Simulation summary

Crystal & Space group & measured & Theory & Equilibrium volume V0 within the random phase approximation (RPA) [Å³/atom] \\
\hline
BPS4 & I222 & volume 22.15 Å³/atom (diffraction) & the RPA on the volume (on r2SCAN's orbitals) & 21.73 \\